Compound, Symmetry, Functional, Result, expt.
orthorhombic LaMg5Zn2, Immm, DFT-r2SCAN, unscreened intraband plasma energy 5.04 eV; smallest principal value of unscreened ħω_p 4.55 eV; energy of the lowest plasmon mode 11.28 eV; plasmonic figure of merit −ε′/ε″ at 633 nm 0.69; αs (opaque sample) 30 %; visible light transmission (VLT) through a 10 nm film 24 %, -
NiIr2, P-3m1, DFT-r2SCAN, unscreened intraband plasma energy 6.97 eV; smallest principal value of unscreened ħω_p 5.85 eV; plasmonic figure of merit −ε′/ε″ at 633 nm 0.90; αs (opaque sample) 21 %; visible light transmission (VLT) through a 10 nm film 14 %; spectral extent of optical hyperbolicity 0.00 eV, -
trigonal Pt2SbTe3, P-3m1, r²SCAN+rVV10, unscreened intraband plasma energy 4.76 eV; smallest principal value of unscreened ħω_p 3.89 eV; energy of the lowest plasmon mode 18.84 eV; plasmonic figure of merit −ε′/ε″ at 633 nm 0.08; αs (opaque sample) 36 %; visible light transmission (VLT) through a 10 nm film 18 %, -
orthorhombic SrAuZn2Al, Imm2, DFT-r2SCAN, unscreened intraband plasma energy 5.75 eV; smallest principal value of unscreened ħω_p 5.04 eV; energy of the lowest plasmon mode 10.35 eV; plasmonic figure of merit −ε′/ε″ at 633 nm 0.87; αs (opaque sample) 31 %; visible light transmission (VLT) through a 10 nm film 28 %, -
orthorhombic SrPdAl2, Cmcm, DFT-r2SCAN, unscreened intraband plasma energy 4.53 eV; smallest principal value of unscreened ħω_p 3.59 eV; energy of the lowest plasmon mode 12.34 eV; plasmonic figure of merit −ε′/ε″ at 633 nm 0.60; αs (opaque sample) 40 %; visible light transmission (VLT) through a 10 nm film 46 %, -
rhombohedral Sr3Pd8Bi, R3m, DFT-r2SCAN, unscreened intraband plasma energy 2.43 eV; smallest principal value of unscreened ħω_p 1.94 eV; energy of the lowest plasmon mode 8.87 eV; plasmonic figure of merit −ε′/ε″ at 633 nm 0.07; αs (opaque sample) 45 %; visible light transmission (VLT) through a 10 nm film 27 %, -
orthorhombic BaPd6In6, Immm, DFT-r2SCAN, unscreened intraband plasma energy 3.85 eV; smallest principal value of unscreened ħω_p 2.76 eV; energy of the lowest plasmon mode 11.67 eV; plasmonic figure of merit −ε′/ε″ at 633 nm 0.27; αs (opaque sample) 34 %; visible light transmission (VLT) through a 10 nm film 27 %, -
orthorhombic Sc6Cu2Zn, Immm, DFT-r2SCAN, unscreened intraband plasma energy 1.59 eV; smallest principal value of unscreened ħω_p 1.45 eV; energy of the lowest plasmon mode 13.18 eV; plasmonic figure of merit −ε′/ε″ at 633 nm 0.35; αs (opaque sample) 42 %; visible light transmission (VLT) through a 10 nm film 32 %, -
cubic Tm4Os7Ge6, Im-3m, DFT-r2SCAN, unscreened intraband plasma energy 2.61 eV; energy of the lowest plasmon mode 20.53 eV; αs (opaque sample) 50 %; visible light transmission (VLT) through a 10 nm film 28 %; interband ε2 averaged over 800–2500 nm 24, -
monoclinic Cu3Ag, C2/m, DFT-r2SCAN, unscreened intraband plasma energy 8.25 eV; smallest principal value of unscreened ħω_p 7.96 eV; plasmonic figure of merit −ε′/ε″ at 633 nm 1.7; αs (opaque sample) 19 %; visible light transmission (VLT) through a 10 nm film 43 %; spectral extent of optical hyperbolicity 0.00 eV, -
rhombohedral ScSnO2, R-3m, DFT-r2SCAN, unscreened intraband plasma energy 6.01 eV; smallest principal value of unscreened ħω_p 1.08 eV; energy of the lowest plasmon mode 3.33 eV; spectral width of the transmission window above the plasmon 0.00 eV; plasmonic figure of merit −ε′/ε″ at 633 nm 6.1; αs (opaque sample) 35 %, -
cubic Sr2ZrNbO6, Fm-3m, DFT-r2SCAN, unscreened intraband plasma energy 3.52 eV; energy of the lowest plasmon mode 1.69 eV; spectral width of the transmission window above the plasmon 3.17 eV; αs (opaque sample) 57 %; visible light transmission (VLT) through a 10 nm film 95 %; interband ε2 averaged over 800–2500 nm 0.09, -
rhombohedral Sc3Hf5P8, R-3m, DFT-r2SCAN, unscreened intraband plasma energy 5.23 eV; smallest principal value of unscreened ħω_p 5.11 eV; energy of the lowest plasmon mode 19.05 eV; αs (opaque sample) 47 %; visible light transmission (VLT) through a 10 nm film 45 %; spectral extent of optical hyperbolicity 0.00 eV, -
La5RhIn2, Pbam, DFT-r2SCAN, unscreened intraband plasma energy 1.98 eV; energy of the lowest plasmon mode 11.41 eV; plasmonic figure of merit −ε′/ε″ at 633 nm 0.12; αs (opaque sample) 43 %; visible light transmission (VLT) through a 10 nm film 28 %; spectral extent of optical hyperbolicity 0.00 eV, -
tetragonal Au5InSi, P4/mmm, DFT-r2SCAN, unscreened intraband plasma energy 7.61 eV; smallest principal value of unscreened ħω_p 7.21 eV; plasmonic figure of merit −ε′/ε″ at 633 nm 1.1; αs (opaque sample) 24 %; visible light transmission (VLT) through a 10 nm film 28 %; spectral extent of optical hyperbolicity 0.00 eV, -
tetragonal MgZrBi, P4/nmm, DFT-r2SCAN, unscreened intraband plasma energy 2.89 eV; smallest principal value of unscreened ħω_p 0.67 eV; energy of the lowest plasmon mode 15.41 eV; αs (opaque sample) 55 %; visible light transmission (VLT) through a 10 nm film 20 %; spectral extent of optical hyperbolicity 0.34 eV, -
Sr2Pt6BAs, I4mm, DFT-r2SCAN, unscreened intraband plasma energy 3.57 eV; smallest principal value of unscreened ħω_p 3.31 eV; energy of the lowest plasmon mode 13.82 eV; plasmonic figure of merit −ε′/ε″ at 633 nm 0.06; αs (opaque sample) 43 %; visible light transmission (VLT) through a 10 nm film 19 %, -
Y3CuIn5, P-62m, DFT-r2SCAN, unscreened intraband plasma energy 3.21 eV; smallest principal value of unscreened ħω_p 2.54 eV; energy of the lowest plasmon mode 12.48 eV; αs (opaque sample) 44 %; visible light transmission (VLT) through a 10 nm film 23 %; spectral extent of optical hyperbolicity 0.00 eV, -
tetragonal WNi9Ga2, P4/mmm, DFT-r2SCAN, unscreened intraband plasma energy 2.25 eV; smallest principal value of unscreened ħω_p 1.76 eV; energy of the lowest plasmon mode 17.57 eV; plasmonic figure of merit −ε′/ε″ at 633 nm 0.28; αs (opaque sample) 35 %; visible light transmission (VLT) through a 10 nm film 16 %, -
Ba3In11, Immm, DFT-r2SCAN, unscreened intraband plasma energy 3.91 eV; smallest principal value of unscreened ħω_p 3.38 eV; energy of the lowest plasmon mode 10.57 eV; plasmonic figure of merit −ε′/ε″ at 633 nm 0.33; αs (opaque sample) 33 %; visible light transmission (VLT) through a 10 nm film 19 %, -
Y6Si2Te3Se, C2/m, r²SCAN+rVV10, unscreened intraband plasma energy 3.46 eV; smallest principal value of unscreened ħω_p 2.88 eV; energy of the lowest plasmon mode 1.06 eV; spectral width of the transmission window above the plasmon 0.00 eV; αs (opaque sample) 63 %; visible light transmission (VLT) through a 10 nm film 46 %, -
orthorhombic Ba2AuTe3, Cmcm, r²SCAN+rVV10, unscreened intraband plasma energy 1.62 eV; smallest principal value of unscreened ħω_p 0.99 eV; energy of the lowest plasmon mode 11.12 eV; αs (opaque sample) 70 %; visible light transmission (VLT) through a 10 nm film 76 %; spectral extent of optical hyperbolicity 0.00 eV, -
monoclinic Y2AuZn2, C2/m, DFT-r2SCAN, unscreened intraband plasma energy 3.32 eV; smallest principal value of unscreened ħω_p 2.49 eV; energy of the lowest plasmon mode 12.64 eV; plasmonic figure of merit −ε′/ε″ at 633 nm 0.83; αs (opaque sample) 36 %; visible light transmission (VLT) through a 10 nm film 41 %, -
Y5CoAg2, Pbam, DFT-r2SCAN, unscreened intraband plasma energy 2.10 eV; smallest principal value of unscreened ħω_p 1.52 eV; energy of the lowest plasmon mode 11.97 eV; plasmonic figure of merit −ε′/ε″ at 633 nm 0.24; αs (opaque sample) 41 %; visible light transmission (VLT) through a 10 nm film 30 %, -
orthorhombic In, Cmcm, DFT-r2SCAN, unscreened intraband plasma energy 9.92 eV; smallest principal value of unscreened ħω_p 9.29 eV; energy of the lowest plasmon mode 11.03 eV; plasmonic figure of merit −ε′/ε″ at 633 nm 2.4; αs (opaque sample) 10 %; visible light transmission (VLT) through a 10 nm film 15 %, In (I4/mmm): plasma energy = 10.9 eV (unrestricted Drude plus two-Lorentz fit)